First-principles data

[r2SCAN] barium cuprate (BaCuO2) (No. 166): average volume per atom = 22 Å³ per atom
[r2SCAN] Al3 Ti2 W1 (No. 166): average volume per atom = 16 Å³ per atom
[r2SCAN] U3Si (P42/mmc): average volume per atom = 21 Å³ per atom; vs measured: U3Si (Pm-3m): volume = 20.52 Å³/atom (diffraction)
[rMS-RPBEl] HfZrTi2As2 (I4mm), at 10 GPa: average volume per atom = 16 Å³ per atom
[HSE06] Ca2 Ga1 Si1 Zn2 (No. 187): average volume per atom = 22 Å³ per atom
[r2SCAN] Fe1 Ni4 Pd1 (No. 12): average volume per atom = 12 Å³ per atom
[r²SCAN+rVV10] lead thiosilicate (Pb2SiS4) (No. 14): average volume per atom = 25 Å³ per atom; vs measured: volume = 24.43 Å³/atom (diffraction)
[rVV10] SrTe2O6 (R3): average volume per atom = 16 Å³ per atom